Task: estimate the AM05 result for Pb2AlTaO6 in R-3.
Answer: directional harmonic mean hole mass ⟨1/m_h*⟩⁻¹ 0.437 m_e

Task: estimate the r²SCAN+U result for FeIn(BO3)2 in #148.
Answer: bulk modulus B_0 185 GPa

Task: estimate the DFT (r2SCAN) result for SrRu2GeAs in #42 (Fmm2 order).
Answer: enthalpy of formation -0.68 eV per atom

Q: What does DFT (r2SCAN) give for Mg3CdTe4 in #115?
A: The rms deviation of magnesium atoms from their equilibrium positions along one axis at 0 K is 6.3 pm, the rms deviation of magnesium atoms from their equilibrium positions along one axis at 300 K is 13.9 pm, the rms deviation of cadmium atoms from their equilibrium positions along one axis at 0 K is 4.8 pm, the rms deviation of cadmium atoms from their equilibrium positions along one axis at 300 K is 15.0 pm, the rms deviation of tellurium atoms from their equilibrium positions along one axis at 0 K is 4.4 pm and the rms deviation of tellurium atoms from their equilibrium positions along one axis at 300 K is 12.7 pm.

Q: What does DFT (r2SCAN) give for Hf3As in C2/c?
A: The ε_1 at 633 nm is 1.9 and the imaginary part of the dielectric function at 633 nm is 20.

Q: What does r²SCAN+rVV10 give for cubic YSe(100)/tetragonal BaO2(001)?
A: The minimum atom–atom distance between film and substrate is 1.90 Å and the interface dipole (ID) is -1.46 eV.

Q: What does DFT (r2SCAN) give for Ta4Rh5In in #123?
A: The electron occupation of the 5d subshell per tantalum atom is 3.8, the barycentre of the filled part of the Ta 5d band referenced to the Fermi energy is -2.72 eV, the electron occupation of the 4d subshell per rhodium atom is 8.3, the barycentre of the filled part of the Rh 4d band referenced to the Fermi energy is -3.07 eV, the electron occupation of the 5s subshell per indium atom is 1.0 and the barycentre of the filled part of the In 5s band referenced to the Fermi energy is -6.85 eV.

Q: What does r²SCAN+rVV10 give for Rb2TcOCl5 in #107?
A: The mean Bader charge on rubidium atoms is 0.88 e, the mean Bader charge on technetium atoms is 1.93 e, the mean Bader charge on oxygen atoms is -0.67 e and the mean Bader charge on chlorine atoms is -0.60 e.

Task: estimate the DFT (PBEsol) result for BaSr2CaTe4 in P2/m.
Answer: lowest zone-center optical phonon frequency (negative if imaginary) 45.05 cm⁻¹

Task: estimate the DFT (PBEsol) result for Cu2MnSnS4 in I-4 (remark: not the ground state).
Answer: magnetic moment 0.62 Bohr magnetons per atom
When Cu2MnSnS4 (I-42m) is measured, the saturation moment per atom is 0.5875 μB (in a saturating field, 1.4 K, vibrating-sample magnetometry).

Q: What does DFT (r2SCAN) give for La10NiSi5 in #42?
A: The log-log slope of magnetic moment versus volume is 3.45 and the bulk modulus is 48.0 GPa.

Task: estimate the DFT (r2SCAN) result for CrNi5 in #65.
Answer: saturation magnetization 0.91 T and spin polarization at E_F 11 %

Task: estimate the r²SCAN+rVV10 result for C5H6N2O2S in #2.
Answer: effective mass of holes at an angle of 23° to [11−1] 4.5 m_e, m* of holes at 19° from the a-axis 5.6 m_e and effective mass of holes at an angle of 7° to [111] 11 m_e

Q: What does r²SCAN+rVV10 give for tetragonal Cu2CdGeSe4(001)/cubic SiGe(110)?
A: The work of separation (WoS) is 0.68 J/m², the minimum atom–atom distance between film and substrate is 2.35 Å and the interface dipole (ID) is -0.57 eV.

Q: What does DFT-LDA give for the Rb2OsF6(111) surface in #225 (14.9 Å film)?
A: The electronic density of states near the Fermi level (within about 0.2 eV) is 0.886 states/eV per atom, the DOS spin polarization near E_F is -100 % and the largest on-site spin moment is 1.536 μB.

Q: What does hybrid DFT (HSE06) give for a native O interstitial next to a substitutional Ti impurity at the Hf site in hafnium oxide in #29 (remark: shallow levels aren't counted)?
A: The maximum stable defect charge q is 2 e.

Task: estimate the r²SCAN + SOC result for VZnSn4 in #124.
Answer: m_orb(V) for M ∥ c -0.040 μB and orbital contribution to the V magnetic moment with spins oriented along the a axis -0.041 μB

Q: What does BLYP give for K2YO6Br in #225?
A: The V/N is 13.9 A^3/atom.

Task: estimate the r²SCAN+rVV10 result for ZrTi2Se6 in #12.
Answer: wavelength of the dip in R(λ) 490 nm and reflectance at the dip 24 %

Task: estimate the rSCAN result for TlPbTeCl in R3m.
Answer: V/N 34.6 A^3/atom

Task: estimate the r²SCAN+rVV10 result for BaSr2GeI8 in #10.
Answer: mean Bader charge on barium atoms 1.52 e, mean Bader charge on strontium atoms 1.55 e, mean Bader charge on germanium atoms 0.82 e and mean Bader charge on iodine atoms -0.68 e

Q: What does BEEF-vdW give for CaZrTeO6 in P312?
A: The V/N is 14.3 A^3/atom.

Task: estimate the DFT (r2SCAN) result for CaBeSi2Sb4 in #82.
Answer: enthalpy of formation 0.01 eV per atom

Q: What does DFT (r2SCAN) give for Cu2HgO4 in #88?
A: The frequency of the highest polar LO mode is 686 cm⁻¹.